crystal, symmetry, method, remark, cell length b [Å], measured
SbNO2F6, Cmmm, HSE06+D3, doubtful: two programs disagree under rev-vdW-DF2, 7.376, "a = 6.812, b = 7.352, c = 5.566 Å (150 K, X-ray diffraction, on the paper's own axes)"
coronene, P2_1/c, r2SCAN+D3(BJ), doubtful: two programs disagree under rVV10, 4.637, "a = 10.085, b = 4.691 Å (single crystal, 295 K, single-crystal X-ray diffraction, on the paper's own axes)"